{"formula": "RbNdO₂", "sg": "R3̄m", "lab value": "volume = 18.70 Å³/atom (diffraction)", "xc": "DFT (r2SCAN)", "mean atomic volume [Å3/atom]": 18.9}
{"formula": "2H-MoS₂", "case": "Se–W complex (Se_S–W_Mo)", "xc": "DFT (r2SCAN)", "lowest calculated energy vs. the NN pair (charge 0, separation 3.98 Å) [eV]": -0.03, "lowest calculated energy vs. the NN pair (charge 0, separation 4.61 Å) [eV]": -0.03, "lowest calculated energy vs. the NN pair (charge 0, separation 5.08 Å) [eV]": -0.03}